Computed values

Iron at the aluminum position (Fe_Al) (site 4 of 5) in Pt₃NiAl₅ (P3m1, No. 156) (on 1 of 20 sublattice sites) was studied in PBEsol, where its a-axis length equals 4.136 Å, its c lattice constant equals 10.06 Å, its ⟨dNN⟩ (dopant site, 10-fold coordination) equals 2.747 Å and its lattice volume change on a per-atom basis equals -0.358 %.
Within HSE06, Pb4SnSe2Te3 (R3m) (at 4 GPa) is found to have an a-axis length of 4.373 Å, a c lattice constant of 53.55 Å, a mass per unit volume of 8.360 g/cc, an average nearest-neighbor distance of 3.068 Å, a shortest center-to-vertex distance in the Se coordination polyhedron of 3.016 Å and a maximum distance from Se to its first-shell neighbors of 3.038 Å.
B1 ZrC was studied in PBE, where its a-axis length equals 4.709 Å. As measured, it has a = 4.696 Å (polycrystal, 97.3% dense, XRD with Si internal standard).
Within LDA, C15 LaRu2 (Fd-3m) is found to have an a-axis length of 7.543 Å. In experiments on LaRu2 (Fd-3m), a = 7.703 Å (cubic Laves phase).
Within r²SCAN+D3(BJ), HfTa2Pt2S10 (P-1) is found to have an a-axis length of 3.480 Å, a lattice parameter b of 6.761 Å and a c lattice constant of 13.27 Å.
ordered Ga₁.₅Al₀.₅Se₀.₅Te₂.₅ (Cm, No. 8) was studied in r²SCAN, where its a-axis length equals 13.82 Å, its lattice parameter b equals 4.169 Å, its c lattice constant equals 12.13 Å, its mass per unit volume equals 5.037 g/cc, its average nearest-neighbor distance equals 2.536 Å and its angle between the a and c axes of the conventional cell equals 116.0 degrees.
Within PBEsol, Zn₃CuO₄ (P4̄3m, No. 215) is found to have an a-axis length of 4.545 Å, a mass per unit volume of 5.726 g/cc and an average nearest-neighbor distance of 1.967 Å.
Within HSE06+D3, NO₂ (P1̄, No. 2) (4.5 GPa) is found to have an a-axis length of 3.718 Å, a lattice parameter b of 3.754 Å, a c lattice constant of 4.857 Å, a mass per unit volume of 2.364 g/cc and an average nearest-neighbor distance of 1.186 Å. Measurements on NO2 (solid, Im-3) at ambient pressure find a density of 1.979 g/cm³ (78 K).
Al₂NP (R3m, No. 160) was studied in r²SCAN, where its a-axis length equals 3.458 Å, its c lattice constant equals 17.36 Å, its mass per unit volume equals 2.742 g/cc, its average nearest-neighbor distance equals 2.025 Å, its shortest center-to-vertex distance in the P coordination polyhedron equals 2.244 Å and its maximum distance from P to its first-shell neighbors equals 2.337 Å.
Sr₂Hf₃S₈ (C2/m, No. 12) was studied in r²SCAN, where its a-axis length equals 14.32 Å, its lattice parameter b equals 7.570 Å and its c lattice constant equals 6.477 Å.
Sc₂Se₂Te (Immm, No. 71) (ε_biax = +1% in the (001) plane) was studied in HSE06, where its a-axis length equals 4.010 Å, its lattice parameter b equals 5.420 Å, its c lattice constant equals 12.57 Å, its mass per unit volume equals 4.565 g/cc, its average nearest-neighbor distance equals 2.736 Å and its shortest center-to-vertex distance in the Te coordination polyhedron equals 2.911 Å.
Within r²SCAN, manganese at the iron position (Mn_Fe) in FeCo₂Ga (Fm3̄m, No. 225) (on 1 of 8 sublattice sites) is found to have an a-axis length of 5.675 Å, a ⟨dNN⟩ (dopant site, 8-fold coordination) of 2.484 Å and a lattice volume change on a per-atom basis of 0.212 %.
Within r²SCAN, WAlO₄ (Cmmm, No. 65) (ε_biax = +1% in the (001) plane) is found to have an a-axis length of 6.396 Å, a lattice parameter b of 6.702 Å, a c lattice constant of 2.810 Å, a mass per unit volume of 7.577 g/cc, an average nearest-neighbor distance of 1.909 Å and a shortest center-to-vertex distance in the Al coordination polyhedron of 1.900 Å. Measurements on unstrained WAlO4 (C2/m) find a density of 7.69 g/cm³ (single crystal).
Within r²SCAN, Co4Nb2O9 (P-3c1) is found to have an a-axis length of 5.141 Å and a c lattice constant of 14.097 Å. Experimentally, it has a = 5.169, c = 14.127 Å (powder, 295 K, X-ray diffraction).
ordered Sc₀.₅Ga₀.₂₅Al₀.₂₅N (P4/mmm, No. 123) (5 GPa) was studied in HSE06, where its a-axis length equals 3.047 Å, its c lattice constant equals 8.646 Å, its mass per unit volume equals 5.020 g/cc, its average nearest-neighbor distance equals 2.124 Å, its shortest center-to-vertex distance in the N coordination polyhedron equals 2.093 Å and its maximum distance from N to its first-shell neighbors equals 2.230 Å.
NaAlAsH (P6₃mc, No. 186) (-2% axial strain in the [112̄0] direction) was studied in r²SCAN, where its a-axis length equals 3.979 Å, its c lattice constant equals 10.88 Å, its mass per unit volume equals 2.839 g/cc, its average nearest-neighbor distance equals 2.044 Å, its shortest center-to-vertex distance in the Al coordination polyhedron equals 1.658 Å and its maximum distance from Al to its first-shell neighbors equals 1.658 Å.